Within HSE06 hybrid DFT, UPTe (space group No. 139) is found to have a magnetic moment of 0.68 μB/atom. Experimentally, it has a saturation moment per atom of 0.4567 μB (5 K, spontaneous moment from easy-axis magnetisation).

Within r²SCAN+rVV10, amorphous Al45Si30Y25 oxide (remark: a learned potential made the glass) is found to have a minimum thermal conductivity at 300 K (Cahill-Pohl model) of 1.1 W m⁻¹ K⁻¹, a Cahill-Pohl minimum thermal conductivity at high temperature of 1.3 W m⁻¹ K⁻¹, a vL of 6.32 km s⁻¹ and a vT of 3.37 km s⁻¹.

NiPt (space group No. 129) was studied in r2SCAN meta-GGA (remark: metallic, and in good metals electrons carry most of the heat), where its ratio of bulk modulus to shear modulus equals 2.59, its vl equals 4.74 km s⁻¹, its shear-wave speed cs equals 2.39 km s⁻¹, its Debye velocity equals 2.68 km s⁻¹, its characteristic Debye temperature Θ equals 339 K and its lower limit of lattice thermal conductivity equals 0.96 W m⁻¹ K⁻¹.

Ca3Ga2N4 (space group No. 15) was studied in r2SCAN meta-GGA, where its 4s-projected electron count per Ga site in the occupied bands equals 0.8, its DOS-weighted average of E − E_VBM over occupied Ga 4s states equals -7.67 eV, its 4p-projected electron count per Ga site in the occupied bands equals 1.0, its DOS-weighted average of E − E_VBM over occupied Ga 4p states equals -2.98 eV, its 2p-projected electron count per N site in the occupied bands equals 4.5 and its DOS-weighted average of E − E_VBM over occupied N 2p states equals -1.94 eV.

VRh (space group Cmmm) (+1.6% uniaxial strain along [001]) was studied in r2SCAN meta-GGA, where its V/N equals 13.5 A^3/atom. In experiments on unstrained VRh (P4/mmm), the volume is 13.58 Å³/atom (diffraction).

InAlTe3 (space group No. 9) was studied in HSE06 hybrid DFT, where its calculated band gap equals 1.62 eV.

RbCaTiBr6 (space group No. 15) was studied in r²SCAN+U+rVV10, where its enthalpy of formation equals -1.83 eV/atom.

Within r2SCAN meta-GGA, Ca3Al2Ge2 (space group No. 12) is found to have a resistivity–mean free path product along the worst axis of 56.2 ×10⁻¹⁶ Ω m².

Within r2SCAN meta-GGA, La3Fe2In3 (space group No. 12) is found to have a magnetic moment of 0.00 μB/atom.

In2PbFeCl6 (space group R-3) (-2.4% uniaxial strain along [11-20]) was studied in AM05, where its magnetic moment equals 0.40 μB/atom.

Within r2SCAN meta-GGA, dizirconium carbide (Zr2C) (space group No. 164) is found to have an average Bader charge of Zr of 1.12 e and an average Bader charge of C of -2.23 e.

Within HSE06 hybrid DFT, KVOF3 (space group C2/m) is found to have a calculated band gap of 4.36 eV.

NaEuTiNbO6F (space group No. 74) was studied in r2SCAN meta-GGA, where its enthalpy of formation equals -3.14 eV/atom.

Within r2SCAN meta-GGA, MgAg3Ga7 (space group No. 156) is found to have an unscreened Drude plasma frequency ħω_p of 6.68 eV, an unscreened plasma energy (minimum over polarisation directions) of 5.29 eV, a lowest plasmon excitation energy of 12.07 eV, a negative of the ratio of the real to the imaginary part of the permittivity at 633 nm of 1.3, an opaque-surface solar absorptance α_sol of 16 % and a T_vis of a 10 nm film of 14 %.

Within r2SCAN meta-GGA, TiVC (space group No. 62) is found to have a bulk modulus K of 187 GPa.

Within PBEsol + spin-orbit coupling, Ni2SbTe2 (space group No. 194) is found to have a relative increase in electrical resistivity with temperature at 300 K of 0.35 % per K, a volume resistivity at 77 K of 3.8 uOhm cm, a resistivity of a 8 nm nanowire along the most favorable of the three axes at 300 K of 35 uOhm cm, a current-weighted electron mean free path at 300 K of 8.6 nm, a Drude relaxation time at 300 K of 16 fs and an electronic thermal conductivity LσT at 300 K (Wiedemann–Franz) of 35 W m⁻¹ K⁻¹.

Within r²SCAN+U, Ba2LaUO6 (space group I4/m) (remark: has imaginary modes) is found to have a most negative phonon frequency of -89 cm-1 and an ω_max of 720 cm-1.

Within r2SCAN meta-GGA, HfPdAu (space group No. 129) is found to have a (Vxx − Vyy)/Vzz at the Hf site of 0.00, a principal component of the electric field gradient at the palladium site of -5.66 ×10²¹ V/m² and a (Vxx − Vyy)/Vzz at the Pd site of 0.00.

Within r2SCAN meta-GGA, BiHP4O12 (space group No. 2) is found to have a frequency ω of the strongest infrared-active mode of 1021 cm-1, an integrated IR intensity (strongest peak) of 2039 km/mol, a ΣI_IR of 17185 km/mol and a highest polar longitudinal optical phonon frequency of 3340 cm-1.

Within r2SCAN meta-GGA, MnRu4Al3 (space group P4/mmm) is found to have a density of states at the Fermi level of 0.54 per eV per atom.

Within r²SCAN with HSE06 band edges, N on Se's site in CuGa2AsSe2 (space group I-4m2) (in the growth that favours it most) is found to have a defect formation energy ΔHD,q (q = 0, EF = EV) of 2.74 eV and a defect formation energy ΔHD,q (q = -1, EF = EV) of 2.79 eV.

manganese(III) fluoride (MnF3) (space group No. 175) was studied in r²SCAN+U+rVV10, where its density ρ equals 3.00 g/cm3 and its ΔE vs. competing phases equals 35 meV atom⁻¹. Experimentally, MnF3 (triclinic, distorted rhombohedral, P-1) has a density of 3.66 g/cm³ (powder, X-ray diffraction).

Within r2SCAN meta-GGA, glassy CuHf (atomic ratio Cu:Hf = 69:31) (remark: a learned potential made the glass) is found to have a vibrational specific heat (harmonic, T = 500 K) of 0.247 J g⁻¹ K⁻¹ and a vibrational specific heat (harmonic, T = 600 K) of 0.249 J g⁻¹ K⁻¹.

F on O's site in PbB4O7 (space group Pmn21) (site 2a at 0 0.76 0.39, in the growth that favours it most) was studied in r²SCAN with HSE06 band edges (remark: further charges may be stable), where its defect formation energy with EF halfway between the VBM and CBM equals 0.74 eV.